Calculated properties

| Compound | Space group | Case | Method | Remark | Result | measured |
|---|---|---|---|---|---|---|
| LuNi2In7 | I4/mmm | - | r²SCAN | - | width of the hyperbolic range of photon energy 0.00 eV; chroma C* 3; lightness L* 82; redness a* 3; yellowness b* -1; least plasma energy over polarisations 4.05 eV | - |
| cubic TaC | - | biaxial ε∥ = +1.6%, (001) plane | PET-OMAD-S (machine-learned potential) | - | volume 11.2 Å³ per atom | unstrained TaC (Fm-3m): volume = 11.04 Å³/atom (diffraction) |
| ZnIBr3 | Fddd | - | r2SCAN+rVV10 | - | energy of formation -0.60 eV per atom | - |
| rock-salt LaTe | Fm-3m | -4.5% biaxial strain in the (111) plane | LDA | - | density of states within about 0.2 eV of the Fermi level 0.584 states/eV per atom; mean Fermi velocity 6.996 10⁵ m/s; energy relative to the unstrained cell 16.50 meV/atom; mean in-plane stress, positive in tension -1.923 GPa | - |
| Ni11P5 | P1 | - | PET-OMAD | - | rise of pressure for each kelvin at fixed volume and 300 K by a learned potential 5.30 MPa/K | - |
| YZr5Pb2Se | Amm2 | - | r²SCAN | - | density 8.29 g/cm³; energy above competing phases 70 meV/atom; cohesive energy 5.13 eV/atom; states at Fermi level 0.34 per eV per atom | - |
| zinc-blende SiGe | F-43m | - | GGA-PBE | - | shear modulus (Hill average) 55.31 GPa; Young's modulus (Hill average) 133.1 GPa; elastic constant C11 130.4 GPa; elastic constant C12 46.82 GPa; elastic constant C44 66.72 GPa | - |
| ScAlSe3 | R3m | - | rev-vdW-DF2 | - | density 4.22 g/cm³; energy above competing phases 21 meV/atom | - |
| V2Sb | I4/mmm | double counting: fixed, kelvin: 600 | PBEsol+DMFT at 600 K with a fixed double counting | - | magnetic ions' share of the states at the poorer edge of the gap by DMFT, taken as 0 if there is no gap or a wide band sets it 0.0 % | - |
| AuCdPb | F-43m | - | r²SCAN | - | energy of formation -0.15 eV per atom | - |
| ZrTi3Si4 | Pm | niobium on the titanium site (site 2 of 3), 1/12 substitution | r²SCAN | - | density of states within about 0.4 eV of the Fermi level 0.363 states/eV per atom | - |
| LiScCrSe3 | P6322 | - | r2SCAN+rVV10 | - | energy of formation -1.41 eV per atom | - |
| Y3SeI2 | R-3m | - | r2SCAN+rVV10 | - | width of the hyperbolic range of photon energy 0.00 eV; chroma C* 13; lightness L* 83; redness a* -6; yellowness b* 11; least plasma energy over polarisations 3.64 eV | - |
| CdZnW2O8 | P2 | - | PET-OMat-S (machine-learned potential) | - | bulk modulus 122 GPa | - |
| MgNi2RuB2 | P6_222 | - | a learned potential, quasi-harmonic to first order, on a structure that the potential relaxed and DFT didn't | - | mean linear thermal expansion at 300 K by a learned potential 10.6 10⁻⁶/K; mean linear thermal expansion from 300 to 1000 K by a learned potential 12.0 10⁻⁶/K; mean Grüneisen parameter at 300 K by a learned potential 1.91; thermal pressure coefficient at 300 K by a learned potential 6.09 MPa/K; thermal expansion along a at 300 K by a learned potential 14.6 10⁻⁶/K; thermal expansion along b at 300 K by a learned potential 14.6 10⁻⁶/K | - |
| YMn2O4 | P-1 | - | r²SCAN | - | computed least direct gap 1.06 eV | - |
| palladium deposited at 0.05 monolayers per second on the (100) face of palladium at 350 K | - | - | PBE hop and exchange barriers with kinetic Monte Carlo | - | atoms swapped into the seed 0.0 % | - |
| Zr2N2S | P-3m1 | - | r2SCAN+rVV10 | - | volume 14.5 Å³ per atom | volume = 14.43 Å³/atom (diffraction) |
| PdAg3 (11-20) | P-6m2 | d_slab = 4.2 Å | r²SCAN | - | surface energy 1.23 J/m² | - |
| RbLiMn2As2 | P4/nmm | - | r2SCAN+rVV10 | - | density 4.45 g/cm³; cohesive energy 3.25 eV/atom | - |
| Zr3VAs5 | P6_3/mcm | - | r²SCAN | - | largest atomic moment 1.80 μB; magnetisation 0.00 T; size of the spin polarisation at Fermi level 0.0 %; lead of parallel spins over the best other order -196 meV per magnetic atom | - |
| tetragonal EuTiO3 | - | - | r²SCAN | - | net moment 0.00 μB per atom | saturation moment per atom = 1.346 μB (perovskite, slightly tetragonal at low temperature, powder, SQUID magnetometry) |
| Li2TiAgB4 | P-6m2 | - | r2SCAN+rVV10 | - | density 4.17 g/cm³; cohesive energy 5.10 eV/atom; states at Fermi level 0.165 per eV per atom | - |
| KLi2CrF6 | P4mm | - | r2SCAN+U | - | density 2.87 g/cm³; energy above competing phases 105 meV/atom | - |
| Co2MnSe4 | Fd-3m | - | r²SCAN | - | energy of formation -0.48 eV per atom | - |
| cuprite (Cu2O) | - | ε_[001] = +1%, uniaxial | GGA-PBEsol | - | volume 12.6 Å³ per atom | unstrained Cu2O (Pn-3m): volume = 12.97 Å³/atom (diffraction) |
| Fe2SbF9 | C2 | - | GGA-PBE | - | volume 14.4 Å³ per atom | - |
| SrMn2P2 | I4/mmm | - | r²SCAN | - | density 4.36 g/cm³; cohesive energy 4.00 eV/atom | - |
| ErAl3 | Pm-3m | - | r²SCAN | 4f moments left out | net moment 0.00 μB per atom | saturation moment per atom = 1.55 μB (saturation reported difficult to reach) |
| FePtCu | Imm2 | - | r²SCAN | - | net moment 1.18 μB per atom | - |
| CuFeO(OH)2F | Cc | - | r2SCAN+rVV10 | - | largest atomic moment 3.74 μB; magnetisation 0.00 T; lead of parallel spins over the best other order -71 meV per magnetic atom | - |
| NiMnCr2O6 | R3 | - | r²SCAN | - | volume 9.5 Å³ per atom | - |